K₂AgBr₄ (P4/mmm) was studied in r2SCAN+rVV10, where its Bader partial charge averaged over K sites equals 0.85 e, its Bader partial charge averaged over Ag sites equals 0.58 e and its Bader partial charge averaged over Br sites equals -0.57 e.
tetragonal barium titanium oxide (P4mm) was studied in rigid-ion Morse (force field) (remark: doubtful), where its average volume per atom equals 12.8 Å³ per atom. Experiment gives it a volume of 12.86 Å³/atom (diffraction).
LaBi(100) grown on t-HfO₂(001) was studied in r2SCAN+rVV10 (remark: this method failed a lab check: work of separation), where its work of separation per unit area equals 0.81 J/m^2.
löllingite-type ruthenium diarsenide (temperature: 300, bands: hse06, carriers: electrons, doping: 19) was studied in perturbation theory (r2SCAN), where its ion-clamped dielectric constant passed to AMSET equals 19.8.
Within r2SCAN+rVV10 shifted to the HSE06 gap, C₉H₁₂LiNO₃ (P1̄) is found to have a direct absorption edge (α = 1 μm⁻¹) of 4.87 eV, a calculated blueshift of the absorption onset from the bandgap of 0.10 eV, a direct absorption edge (α = 10 μm⁻¹) of 5.04 eV, a direct absorption coefficient at 589 nm of 0.00 per μm and an ideal solar cell efficiency for a 0.5 μm thick absorber with direct absorption only of 0.0 %.
the Zr₂Cu–GaN(0001) interface was studied in DFT (r2SCAN), where its γ_int equals -1.09 J/m^2.
Within r2SCAN+rVV10, germanium monoselenide (GeSe) (R3̄m) is found to have a B/G of 1.47, a longitudinal sound velocity of 3.45 km s⁻¹, a shear wave velocity of 2.06 km s⁻¹, an average speed of sound of 2.28 km s⁻¹, a Θ_D of 236 K and a theoretical minimum κ_L of 0.51 W/(m·K).
Within r2SCAN+rVV10, Ca₃YSe₃I (Pm3̄m) is found to have an optical transmission window width above the lowest-energy plasmon of 1.84 eV, a spectral bandwidth of optical hyperbolicity of 0.00 eV, a C* of 37, a perceptual lightness L* of 29, an a* of 37 and a yellowness (b*) of -6.
Within DFT (r2SCAN), Sr₂Mg₁₇ (R3̄m) is found to have a Bader partial charge averaged over Sr sites of 1.28 e.
Within SevenNet-0 (machine-learned potential), stishovite (SiO2) (P42/mnm) is found to have an average volume per atom of 8.0 Å³ per atom. When SiO2 (P42/mnm) is measured, the volume is 7.75 Å³/atom (diffraction).
The H–Sr complex (Hᵢ–Sr_{Zr}) in monoclinic zirconium oxide (P2₁/c) was studied in hybrid DFT (HSE06) (remark: the host may rearrange around Sr_Zr–H_i(+2); a lower state of Sr_Zr–H_i(+2) may be missing; shallow levels aren't counted), where its highest thermodynamically stable charge state equals 2 e.
Cs₃NaMo₂O₈ (P3̄m1) was studied in hybrid DFT (HSE06), where its high-frequency dielectric constant ε_∞ equals 2.70, its refraction index equals 1.64, its birefringence δ equals 0.030, its reflectance in the transparent region below the gap equals 0.059 and its electronic polarizability equals 24.7 Å³ per formula unit.